## SrPdGa (space group P-6m2)
r2SCAN meta-GGA results
NN Pd–Ga separation: 2.51 Å
NN Sr–Pd separation: 3.37 Å

## Ba5CrN5 (space group C2/m)
HSE06 hybrid DFT results
calculated direct band gap: 0.61 eV
calculated band-gap energy (incl. SOC): 0.46 eV

## anorpiment (As2S3)
r²SCAN+rVV10 results
ratio of bulk modulus to shear modulus: 2.77
longitudinal wave speed c_L: 2.83 km s⁻¹
transverse wave speed c_T: 1.40 km s⁻¹
average sound speed v_avg: 1.57 km s⁻¹
Debye temperature θ_D: 160 K
lower limit of lattice thermal conductivity: 0.37 W/m·K
observed: As2S3 (amorphous): longitudinal speed of sound = 2.6 km/s (298 K), transverse speed of sound = 1.49 km/s (290 K), Debye temperature = 450 K (calorimetric, glass, from Cp-T curves up to Tg, ±50 K, heat capacity curves)

## Ag3GaBr2F6 (space group C2/m)
HSE06 hybrid DFT results
maximum absolute local magnetic moment on Ag (atomic-sphere integration): 0.37 μB
maximum absolute local magnetic moment on Br (atomic-sphere integration): 0.12 μB

## CsCo2InCl8 (space group R-3)
r²SCAN+U+rVV10 results
Weiss temperature: -0.82 K

## PaPd12In3 (space group P4/mmm)
Eliashberg theory (on r²SCAN's linear response, with PBEsol's spin-orbit correction) results
Sommerfeld coefficient γ (r2SCAN, SOC-corrected where applicable): 13.58 mJ/(mol K²)
T_c (anisotropic Eliashberg, r2SCAN, any SOC correction included): 0.0 K
electron-phonon coupling constant λ: 0.15
superconducting T_c within the isotropic approximation to Eliashberg theory: 0.0 K
λ⟨ω²⟩ (r2SCAN, with any SOC correction): 27 meV²
α²F-weighted log-average phonon energy from r2SCAN, including any correction for SOC: 11.5 meV

## Sr4LaMn5O15 (space group C2/m)
r²SCAN+U shifted to the HSE06 gap results
threshold energy for direct absorption of 10 per micrometer: 0.98 eV
theoretical maximum power conversion efficiency of a 0.5 μm thick solar cell from direct absorption: 22.9 %

## Nd2MgSnO6 (space group P21/c)
r2SCAN meta-GGA results
average Bader charge of Nd: 2.20 e
average Bader charge of Mg: 1.76 e
average Bader charge of Sn: 2.52 e
average Bader charge of O: -1.45 e

## Sr2YMn2AlO7 (space group Ima2)
r2SCAN meta-GGA results
Néel temperature: 210 K
magnetic transition temperature from mean-field theory (MFT): 395 K
Weiss temperature: -493 K
spin-wave bandwidth: 41 meV
maximum magnon velocity v_max: 15 km s⁻¹
lowest spin-wave speed c_min: 5.8 km s⁻¹

## Cs2W3O9(TeO3) (space group P63)
r²SCAN0 results
enthalpy of formation: -2.12 eV/atom

## PtAu2Sn4 (space group R-3m)
r²SCAN+rVV10 results
hyperbolic bandwidth: 0.00 eV
metric chroma (C*): 2
lightness in CIE L*a*b* colour space: 84
redness (a*): 0.00
b* component in CIE L*a*b* color space: -2
minimum plasma frequency over polarization directions: 5.63 eV

## 4H-ZnS (space group P63mc), (21-30) surface, ending in half a plane of Zn2S2 over ZnS, from the bulk band edges
r2SCAN meta-GGA results
surface EA: 3.56 eV
observed: ZnS (cubic, F-43m): surface electron affinity = 3.9 eV (298 K)

## C6F8O4 (space group P-1), at 3 GPa
rVV10 results
remark: doubtful
unit-cell edge length b: 4.864 Å

## LaAuSe2 (space group Pbcm), (110) surface, ending in Se over La, from the bulk band edges
HSE06 hybrid DFT results
surface IP: 5.23 eV

## Na3Mn2P3 (space group R-3m)
r2SCAN meta-GGA results
maximum local magnetic moment: 3.56 μB
magnetization: 0.00 T
abs(P(E_F)): 0.00 %
FM stabilisation energy against the most favourable competing order: -43 meV per magnetic atom

## Ag2PbGeS4 (space group Ama2)
r²SCAN + SOC results
remark: The undoped crystal's own electrons and holes change the coefficient by 10 μV/K or more up to 10¹⁸ per cm³ at 900 K, and the second set's often at heavier doping and lower temperature too. Those values hang on the gap, and on giving electrons and holes the same relaxation time. r2SCAN usually makes a gap too narrow
intrinsic a-axis conductivity per unit relaxation time (σ_a/τ) at T = 600 K: 1.7e-05 ×10¹⁸ per Ω m s
intrinsic a-axis conductivity per unit relaxation time (σ_a/τ) at T = 900 K: 0.0022 ×10¹⁸ per Ω m s
b-axis electrical conductivity per relaxation time σ/τ of the undoped material at 600 K: 3e-05 ×10¹⁸ per Ω m s
b-axis electrical conductivity per relaxation time σ/τ of the undoped material at 900 K: 0.0038 ×10¹⁸ per Ω m s
intrinsic σ/τ along c at 600 K: 2.6e-05 ×10¹⁸ per Ω m s
intrinsic σ/τ along c at 900 K: 0.0030 ×10¹⁸ per Ω m s

## ScPtSi (space group P-62m)
r2SCAN meta-GGA results
Drude plasma energy ħΩ_p: 3.54 eV
RMS Fermi velocity: 4.53 ×10⁵ m/s
product of electrical resistivity ρ and carrier mean free path λ: 18.5 ×10⁻¹⁶ Ω m²
plasma frequency along the direction where it is lowest: 2.88 eV
largest principal value of ω_p: 4.58 eV
resistivity × MFP along the best axis: 12.4 ×10⁻¹⁶ Ω m²

## elpasolite-type (NH4)2NaInF6
r2SCAN meta-GGA results
In 5s orbital occupancy per atom: 0.4
VBM-referenced center of mass of the occupied In 5s partial DOS: -3.45 eV
In 5p orbital occupancy per atom: 0.5
VBM-referenced center of mass of the occupied In 5p partial DOS: -1.81 eV
N 2p orbital occupancy per atom: 4.2
VBM-referenced center of mass of the occupied N 2p partial DOS: -5.69 eV

## NaBC4O8 (space group Cmcm), at 300 K
r2SCAN meta-GGA results
third- to second-order force ratio F_3/F_2 in percent at classical thermal displacements: 12

## Y2CuAl (space group Fm-3m)
r2SCAN meta-GGA results
mean atomic volume: 22.7 Å3/atom

## NbFe2Ir (space group P4/mmm)
r2SCAN meta-GGA results
Nb 4d orbital occupancy per atom: 4.4
occupied Nb 4d band centre relative to E_F: -2.92 eV
Fe 3d orbital occupancy per atom: 6.7
occupied Fe 3d band centre relative to E_F: -2.64 eV
Ir 5d orbital occupancy per atom: 8.0
occupied Ir 5d band centre relative to E_F: -3.56 eV

## InAlSe2 (space group I4/mcm)
r²SCAN+rVV10 results
net magnetic moment μ: 0.00 μB per atom

## Cu2MnGeS4 (space group Pmn21)
HSE06 hybrid DFT results
calculated bandgap energy: 2.06 eV
observed: optical gap = 2.21 eV (from a fit that takes the gap as direct, at an unstated temperature, by diffuse reflectance, on a powder)

## C20H16Cu2N4O21V8 (space group P-1)
HSE06 hybrid DFT results
calculated bandgap energy: 1.91 eV